First-principles data

Task: estimate the DFT-PBEsol result for rock-salt NaBr [Fm3̄m].
Answer: shear modulus (isotropic average) 12.2 GPa, Young's modulus of a randomly oriented polycrystal 30.7 GPa, isotropic Poisson's ratio 0.262, elastic tensor component C11 45.5 GPa, elastic tensor component C12 9.5 GPa and elastic tensor component C13 9.5 GPa
Experiment gives NaBr (Fm-3m) a shear modulus of 11 GPa (cubic, 293 K, polycrystal average from single-crystal data), a Young's modulus of 29 GPa, a Poisson's ratio of 0.264 (isotropic average of measured elastic constants), a C11 of 48 GPa (4.2 K) and a C12 of 9.7 GPa (rock-salt, single crystal, 293 K).

Q: What does RPBE give for post-perovskite CaPtO₃?
A: The shear modulus (isotropic average) is 63.2 GPa, the Young's modulus of a randomly oriented polycrystal is 163 GPa, the isotropic Poisson's ratio is 0.291, the elastic tensor component C11 is 302 GPa, the elastic tensor component C12 is 70.5 GPa and the elastic tensor component C13 is 43.5 GPa.

Task: estimate the vdW-DF-cx result for scheelite-type CaMoO₄.
Answer: shear modulus (isotropic average) 38.1 GPa, Young's modulus of a randomly oriented polycrystal 98.8 GPa, isotropic Poisson's ratio 0.298, elastic tensor component C11 146 GPa, elastic tensor component C12 64.2 GPa and elastic tensor component C13 47.5 GPa
Experiment gives it a shear modulus of 39.9 GPa (powellite, single crystal, 298 K, isotropic average), a Young's modulus of 103 GPa, a Poisson's ratio of 0.291 (293 K, Hill average from single-crystal elastic constants), a C11 of 145 GPa (tetragonal, single crystal, 298 K), a C12 of 64.8 GPa (single crystal, 293 K) and a C13 of 46.6 GPa (tetragonal, single crystal, 298 K).

Q: What does vdW-DF-cx give for mullite-type Bi₂Ga₄O₉?
A: The shear modulus (isotropic average) is 51.5 GPa, the Young's modulus of a randomly oriented polycrystal is 131 GPa, the isotropic Poisson's ratio is 0.269, the elastic tensor component C11 is 122 GPa, the elastic tensor component C12 is 71.6 GPa and the elastic tensor component C13 is 56.5 GPa.